Ti4GaSn in P-6m2; DFT-LDA; volume: 16 Å³/atom
hexagonal molybdenum disilicide, -1.5% uniaxial strain along [11-20]; HSE; volume: 13 Å³/atom [expt.: unstrained MoSi2 (I4/mmm): volume 13.42 Å³/atom (diffraction)]
BiScO₄ in P2/c; r2SCAN+rVV10; volume: 12 Å³/atom
TiFe₂Co₂Au in Imm2, +1% biaxial strain in the (001) plane; GGA-PBEsol (remark: doubtful); volume: 12 Å³/atom
La4Ti3O12 in R-3; r²SCAN; volume: 12 Å³/atom [expt.: volume 12.33 Å³/atom (diffraction)]
hexagonal GaTe in P63/mmc; HSE06+D3(BJ); volume: 29 Å³/atom [expt.: GaTe (C2/m): volume 29.94 Å³/atom (diffraction)]
Al₅NPSb₃ in Cm; r²SCAN; volume: 23 Å³/atom
Zr₂VSi in P4/nmm; r²SCAN; volume: 18 Å³/atom
BiPOS₂ in P4/nmm, at 2 GPa; r2SCAN+D3(BJ); volume: 18 Å³/atom
clausthalite (lead selenide); r2SCAN+rVV10; volume: 29 Å³/atom [expt.: volume 28.71 Å³/atom (diffraction)]
AgCu2Al4 in R-3m; PET-OMAD-S (machine-learned potential); volume: 15 Å³/atom
Mg₃InO₄ in Pm-3m; r²SCAN; volume: 11 Å³/atom